First-principles data

orthorhombic Y3ScSb2 (space group Ibam) | r²SCAN | mean combined spin moment of each Sc atom and the polarization it induces 0.55 Bohr magnetons
Ag6AlSn (space group P4/mmm) | r²SCAN | formation energy from the elements 0.02 eV per atom
tetragonal Pd5In2Sb (space group I4/mmm) | r²SCAN | minimum Pd–In interatomic distance 2.74 Å | shortest Pd–Pd bond length 2.80 Å | minimum Pd–Sb interatomic distance 2.80 Å
half-Heusler MnNiSb (space group F-43m) | r²SCANh | net magnetization 1.36 μ_B/atom; vs lab value: saturation moment per atom 1.31 μB (cubic, low temperature)
monoclinic KCeGaS4 (space group P2_1/m) | HSE06 | calculated minimum direct band gap 1.26 eV | calculated E_g^SOC 1.17 eV
Zr3Pd4Bi2Sb2 (space group I-42m), (101) surface, ending in Bi over Pd and, on the other side, ending in Pd over ZrSb | r²SCAN | mean specific surface energy 1.27 J m-2 | mean tensile surface stress τ (in-plane average) 1.1 N/m
Al2SbAs (space group I-42d) | r²SCAN+rVV10 and r²SCAN | maximum thickness-shear electromechanical coupling coefficient k² 0.1 % | maximum clamped-film piezoelectric constant e_31,f 0.08 C/m² | largest piezoelectric energy harvesting (PEH) figure of merit 0.1 GPa
Pd7AuAs2 (space group I4/mmm) | r²SCAN | V_zz(As) -0.75 ×10²¹ V/m² | EFG asymmetry parameter η at the As site 0.00 | magnitude of the As quadrupole coupling constant 5.61 MHz | highest pure quadrupole resonance frequency of arsenic 2.80 MHz
tetragonal Ir2CuZn (space group P4mm), uniaxially strained by +0.75% along [100] | MACE-MPA-0 (machine-learned potential) | volume per atom 13.7 A^3/atom
tetragonal Ra2Ca2Bi2O (space group I4/mmm) | r²SCAN+rVV10 shifted to the HSE06 gap | calculated absorption onset relative to the band gap 0.02 eV | energy at which direct absorption first reaches 10 per micrometre 2.22 eV | direct absorption coefficient at 589 nm 9.3 per μm | ideal solar conversion efficiency of a 0.5 micron thick PV cell without phonon-assisted absorption 29.1 %
CO2 (space group P42/mnm), at 6 GPa | r²SCAN+rVV10 | volume per atom 10.6 A^3/atom; vs lab value: CO2 (Pa-3) at ambient pressure: volume 14.82 Å³/atom (150 K, diffraction)
Ni4BGe (space group P4/mmm) | optB88-vdW | lowest ω_opt(Γ) (< 0 if imaginary) 114.9 cm^-1
L12 CrPt3, biaxially strained by -1.5% in the (001) plane | HSE06 | mean density of states in a window of roughly ±0.2 eV centred on E_F 0.642 states/eV per atom | spin polarization near the Fermi level 18.14 % | max. atomic spin moment m_s 3.411 Bohr magnetons | elastic strain energy -6.480 meV per atom | direction-averaged in-plane stress σ_ip (positive for tension) -5.197 GPa; vs lab value: unstrained CrPt3 (Pm-3m): ordered moment 2.22 μB (for Cr, 300 K, ordered alloy)
cubic Sc7TiN8 (space group Fm-3m) | r²SCAN | formation energy from the elements -2.16 eV per atom
PtAg (space group Pm-3m) | BEEF-vdW | volume per atom 17.2 A^3/atom
rhombohedral Sc3IrO6 (space group R-3) | r²SCAN | density of states effective mass for electrons 8.6 m0 | conduction band effective density of states N_c at 300 K 6.4e+20 per cm³ | E_CB2 − E_CB1 0.00 eV | effective mass of holes 3.8 m0 | valence band DOS mass 8.3 m0 | N_V (300 K) 6e+20 per cm³
hexagonal La3Rh2AgIn3 (space group P-62m) | r²SCAN | formation energy from the elements -0.71 eV per atom
Ti2ZnN MAX phase | r²SCAN | magnitude of the Zn quadrupole coupling constant 28.7 MHz | highest pure quadrupole resonance frequency of zinc 8.62 MHz | V_zz(N) -0.08 ×10²¹ V/m² | EFG asymmetry parameter η at the N site 0.00 | magnitude of the N quadrupole coupling constant 0.039 MHz | highest pure quadrupole resonance frequency of nitrogen 0.029 MHz
rhombohedral Ba3W2O9 (space group R-3m) | HSE06 | clamped-ion dielectric permittivity ε(∞) 4.26 | real part of the refractive index 2.06 | birefringence 0.125 | sub-bandgap reflectance 0.120 | optical polarizability 24.7 Å³ per formula unit
rhombohedral Pd3C(11-23) slab (space group R-3c) | r²SCAN | surface energy σ 1.46 J m-2
trigonal SrCa2O3 (space group P-3m1), 600 K | r²SCAN | median phonon MFP for thermal transport 13 nm | median v_g of heat-carrying phonons 3.7 km/s | median phonon lifetime (heat-carrying modes) 3.3 ps
MoO3 (space group Pna21), interstitial H, in the growth that favours it most | r²SCAN with HSE06 band edges | energy of defect formation with the Fermi level at the gap centre -0.62 eV
triclinic BaYMnS4 (space group P-1) | r²SCAN | volume per atom 24.4 A^3/atom
B1 barium monosulfide | r²SCAN+rVV10 | bulk modulus B 47 GPa; vs lab value: bulk modulus 55.1 GPa (high-pressure X-ray diffraction)